Calculated properties

When Sm on Mg's site in MgSO4·H2O in C2/c is calculated with r2SCAN with HSE06 band edges (remark: 4f levels left out), the (+/-) defect level above the top of the valence band is 4.71 eV, the (+/-) defect level below the bottom of the conduction band is 2.96 eV and the (-/3-) defect level above the top of the valence band is 5.34 eV.
We ran DFT (r2SCAN) on a Se-for-Te substitution (Se_{Te}) (next to 2 Cd and 2 Hg) in Cd4 Hg1 S3 Te2 in No. 8 (1-in-6 replacement) and found that its cell parameter a is 14.37 Å, its b lattice parameter is 4.337 Å, its lattice parameter c is 10.59 Å, its mean distance between the dopant and its 4 nearest neighbours is 2.679 Å and its relative change in volume per atom is -1.243 %.
We ran DFT (r2SCAN) on Ge5 Sn1 in No. 44 (ε_biax = +1.5% in the (010) plane) and found that its V/N is 25.3 Å3/atom.
We ran r2SCAN+rVV10 shifted to the HSE06 gap on C13H12FNO4 in No. 2 and found that its refractive index at 589 nm for light polarized at 23° to b is 1.49, its refractive index at 589 nm at 17° to the c axis is 1.84 and its refractive index at 589 nm in a direction 44° from the a axis is 2.13.
When Cu1 In1 Mg6 in No. 139 is calculated with DFT (r2SCAN), the dNN(Mg–Cu) is 2.92 Å, the dNN(Mg–In) is 2.92 Å and the dNN(Mg–Mg) is 3.13 Å.
When hexagonal close-packed Ti (+1% [0001] uniaxial strain) is calculated with DFT (PBEsol), the V/N is 16.8 Å3/atom. When unstrained Ti (P63/mmc) is measured, the volume is 17.66 Å³/atom (diffraction).
When Au1 N1 Sc2 in No. 63 is calculated with DFT (r2SCAN), the σ_abs/V for a small spherical nanoparticle in water at λ = 400–700 nm is 19 μm²/μm³ and the σ_abs/V for a small spherical nanoparticle in water at λ = 700–1350 nm is 8.9 μm²/μm³.
We ran DFT (r2SCAN) on C3 Mg1 S6 Ta6 in No. 12 (remark: metallic, and in good metals electrons carry most of the heat) and found that its B/G is 1.60, its P-wave velocity VP is 4.74 km s⁻¹, its shear sound velocity is 2.77 km s⁻¹, its average elastic wave velocity vm is 3.07 km s⁻¹, its θD is 364 K and its κ_min is 0.90 W/m·K.
We ran HSEsol on F1 O4 Rb3 in No. 139 and found that its near-Fermi-level density of states (DOS, window half-width ≈ 0.2 eV) is 0.943 states/eV per atom.
When B3 Cl6 H6 N3 in No. 62 is calculated with hybrid DFT (HSE06), the calculated Eg^dir is 7.39 eV and the bandgap calculated with spin–orbit coupling (SOC) is 7.39 eV.
When Sr2GaGeN in P21/m (at 300 K) is calculated with DFT (r2SCAN), the third-order force as a percentage of the second-order force for classical thermal displacements is 19, the percentage share of four-phonon interactions in the scattering of heat-conducting phonons is 7 and the percent of lattice heat conduction due to interband phonon tunneling is 3.
When Mn2 O12 Ru1 Sr6 in No. 12 is calculated with r2SCAN+U, the degree of transport spin polarisation is 100 %.